a-Hf0.39Zr0.36La0.25O0.938N0.625 / r2SCAN+rVV10 (remark: a learned potential made the glass) / harmonic heat capacity (500 K): 0.360 J/(g K) / harmonic heat capacity (600 K): 0.370 J/(g K)
Fe2Nb2O7(010) surface [C2/m], thickness t = 12.1 Å / PBEsol / magnetic moment: 0.73 μB per atom
CuAlS2 [P3m1] / r2SCAN (remark: without LO-TO splitting) / highest zone-center phonon: 450 cm⁻¹; vs measured: CuAlS2 (I-42d): highest zone-centre phonon 446 cm⁻¹ (single crystal, 300 K, Raman scattering)
CoZnIn [Pmmm] / r2SCAN / mean Bader charge (Co): -0.31 e / mean Bader charge (Zn): 0.07 e / mean Bader charge (In): 0.25 e
NbCuCo [P63/mmc] / r2SCAN / formation energy: 0.04 eV per atom
rock-salt SrTe [Fm-3m], Sb on Te's site, in the growth that favours it most / r2SCAN+rVV10 with HSE06 band edges / formation energy with Fermi level at valence band top (charge +3): 1.35 eV / formation energy with Fermi level at valence band top (charge +2): 1.09 eV / formation energy with Fermi level at valence band top (charge +1): 0.65 eV / formation energy with Fermi level at valence band top (charge 0): 0.93 eV / formation energy with Fermi level at valence band top (charge -1): 1.84 eV
YCuMg3S5 [C2/m] / r2SCAN+U, scaled to measurement / energy of Mn²⁺'s emission from r2SCAN+U: 1.82 eV
Ca3WO6 [P21/c], Cl on O's site, site 4e at 0.26 0.73 0.43 / r2SCAN with HSE06 band edges (remark: further charges may be stable) / emission width at 300 K (hole capture at charge 0): 0.69 eV